Compound	Symmetry	Case	measured	Theory	Mean atomic volume [A^3/atom]
NbSiAs	P4/nmm	-3.6% biaxial strain in the (001) plane	unstrained NbSiAs (P4/nmm): volume 16.04 Å³/atom (diffraction)	r2SCAN	15